According to r2SCAN+rVV10, sodium plutonium chloride (NaPu₂Cl₆) [P4₂/mnm, tetragonal] has a formation energy of -2.35 eV per atom.

According to r2SCAN, CuSbOS [Pbcm, orthorhombic] has a formation energy of -0.70 eV per atom.

At the BLYP level, NbFeSb [F-43m] shows a formation energy of -0.26 eV per atom.

According to r2SCAN, intermetallic Cu₅Ag₂ [C2/m, monoclinic] has a formation energy of 0.09 eV per atom.

According to HSE06, perovskite InLaO₃ has a formation energy of -2.60 eV per atom.

At the r2SCAN level, Rh4Ga3Sn [I4/mmm] shows a formation energy of -0.60 eV per atom.

At the r2SCAN+U level, CoPtO2 [R-3m] shows a formation energy of -1.01 eV per atom.

At the TPSS level, rutile SnO₂ (remark: doubtful: it includes the strain energy of another functional's geometry) shows a formation energy of -1.71 eV per atom. In experiments on SnO2 (P42/mnm), the formation enthalpy is -581 kJ/mol (cassiterite, 298 K).

At the r2SCAN+rVV10 level, ScWAs3 [Cm] shows a formation energy of -0.62 eV per atom.

At the r2SCAN+rVV10 level, intermetallic PdZnIn [Pnma, orthorhombic] shows a formation energy of -0.43 eV per atom.

According to r2SCAN+rVV10, TlRuOCl4 [C2/m] has a formation energy of -0.98 eV per atom.

According to r2SCAN, Ni4Rh2Pt3 [C2/m] has a formation energy of -0.03 eV per atom.

At the LDA level, intermetallic ZrPdGa [P6₃/mmc, hexagonal] shows a formation energy of -0.81 eV per atom.

At the r2SCAN+rVV10 level, C₆H₁₃Cl₂NO₅ [P2₁, monoclinic] shows a formation energy of -0.56 eV per atom.

At the revPBE+D3 level, LaTe3 [Cmcm] shows a formation energy of -1.11 eV per atom.

At the LDA level, Hf₂Ti₂CN₃ [Imm2, orthorhombic] (remark: doubtful: it includes the strain energy of another functional's geometry) shows a formation energy of -1.87 eV per atom.

According to r2SCAN, rhenium aluminum germanide (ReAlGe) [P4/nmm, tetragonal] has a formation energy of -0.25 eV per atom.

According to r2SCAN+U, Mn₂O₄H [Pmc2₁, orthorhombic] has a formation energy of -1.75 eV per atom.

According to rVV10, Pt4ZrSTe9 [Cm] has a formation energy of -0.46 eV per atom.

According to BEEF-vdW, intermetallic Zr₄Zn₃In [P4/mmm, tetragonal] has a formation energy of -0.25 eV per atom.

At the r2SCAN level, zirconium tantalum antimonide (Zr₂TaSb) [P4/mmm, tetragonal] shows a formation energy of -0.39 eV per atom.

According to OFR2, GaAl7N2As6 [Pm] (remark: doubtful: it includes the strain energy of another functional's geometry) has a formation energy of -0.49 eV per atom.

According to r2SCAN, Ba₂LuO₅ [P4/mmm, tetragonal] has a formation energy of -2.43 eV per atom.

At the r2SCAN level, intermetallic Ta₄Nb₃Sn [P4/mmm, tetragonal] shows a formation energy of -0.02 eV per atom.

According to r2SCAN, MnP-type PtGe has a formation energy of -0.47 eV per atom. When it is measured, the formation enthalpy is -91 kJ/mol (by direct synthesis calorimetry).

At the TPSS level, intermetallic V₄CrIr₅ [P4/mmm, tetragonal] (remark: doubtful: it includes the strain energy of another functional's geometry) shows a formation energy of -0.42 eV per atom.

According to PBEsol, AuCuIn2Bi4 [P3m1] has a formation energy of 0.03 eV per atom.

According to PET-OMat-S (machine-learned potential), intermetallic LaZn₃Al [I4mm, tetragonal] has a formation energy of -0.39 eV per atom.

According to vdW-DF-C09, lithium silver chloride (Li₄AgCl₅) [R3m, rhombohedral] has a formation energy of -1.74 eV per atom.

According to PBEsol, intermetallic Au₃In₄Sn [P4mm, tetragonal] has a formation energy of -0.09 eV per atom.

At the r2SCAN+rVV10 level, AuCs₂I₆Br [I4/mmm, tetragonal] shows a formation energy of -0.79 eV per atom.

According to r2SCAN+rVV10, C₁₂H₈Ag₂N₈O₆ [C2/c, monoclinic] has a formation energy of -0.02 eV per atom.